Formula & Space group & System & Method & Result & experimental value \\
\hline
La2MgGeO6 & R-3 & - & HSE06 hybrid DFT & calculated band-gap energy 6.00 eV & - \\
copper zirconium chloride (Cu$_2$ZrCl$_6$) & Cm & - & r²SCAN+rVV10 & calculated density 3.47 g/cm^3; energy relative to competing phases 18 meV atom⁻¹; cohesive energy (E$_{coh}$) 3.92 eV per atom & - \\
aluminum tantalum oxide (AlTaO$_4$) & P2/c & - & DFT (PBEsol) & V/N 10.0 A^3/atom & AlTaO4 (C2/m): volume = 11.73 Å³/atom (diffraction) \\
BaSrZrTiO$_6$ & Pmm2 & (001)-plane biaxial strain: +3% & DFT (PBEsol) & V/N 13.9 A^3/atom & - \\
cubic BaF$_2$ & Fm$\bar{3}$m & pressurized to 7.5 GPa & DFT (PBEsol) & effective mass of electrons 0.47 m_e & - \\
WGeSi & I4mm & - & r2SCAN meta-GGA & N(E) within ~0.2 eV of E$_F$ 0.102 states/eV per atom; Voigt–Reuss–Hill shear modulus 175.1 GPa; VRH Young's modulus 411.0 GPa; elastic modulus C$_{11}$ 394.5 GPa; elastic modulus C$_{12}$ 123.0 GPa; elastic modulus C$_{13}$ 97.05 GPa & - \\
KY(CO3)2 & C2/c & - & r2SCAN meta-GGA & enthalpy of formation -2.24 eV per atom & - \\
NdSbTe & P4/nmm & - & r²SCAN+rVV10 & V/N 29.7 A^3/atom & - \\
YHBr & R-3m & - & DFT (PBE) & calculated density 4.15 g/cm^3; energy relative to competing phases -63 meV atom⁻¹; cohesive energy (E$_{coh}$) 3.89 eV per atom; density of states at the Fermi energy 0.17 per eV per atom & - \\
In5N4As & Imm2 & - & r2SCAN meta-GGA & calculated band-gap energy 0.00 eV & - \\
antifluorite Li$_2$Se & Fm$\bar{3}$m & pressurized to 4 GPa & DFT (PBEsol) & lowest zone-center optical phonon frequency (negative if imaginary) 338.4 cm^-1; orientation-averaged phonon thermal conductivity at 300 K 20.90 W m-1 K-1; direction-averaged lattice contribution to the thermal conductivity at 300 K with every element isotopically pure 24.57 W m-1 K-1 & - \\
Hf-Ru-Rh-Sn compound Hf$_3$Ru$_2$RhSn$_3$ & P$\bar{6}$2m & - & r2SCAN meta-GGA & V/N 18.4 A^3/atom & - \\